Simulation summary

formula, symmetry, case, experiment, theory, result
silver nitrate, R-3c, -, AgNO3 (Pbca): volume = 12.97 Å³/atom (diffraction), LAK, V/N 13 A^3/atom
K4ZnAs2, R-3m, +1% biaxial strain in the (0001) plane, -, PET-MAD-S 1.6 (machine-learned potential), "lowest q = 0 optical phonon frequency ν_opt (minus sign if imaginary) 39.88 cm-1; average lattice thermal conductivity at 300 K 1.003 W/m·K; 300 K lattice thermal conductivity (LTC) transverse to the c axis 1.075 W/m·K; κph ∥ c at 300 K 0.858 W/m·K; mean phonon thermal conductivity κph at 300 K, excluding phonon-isotope scattering 1.006 W/m·K"
chromium(II) selenide, Cccm, -, -, r2SCAN+rVV10, E_f -0.6 eV atom⁻¹
YAH (yttrium orthoaluminate), -, -1.6% uniaxial strain along [1-100], -, HSE06@PBE, calculated bandgap 5.5 eV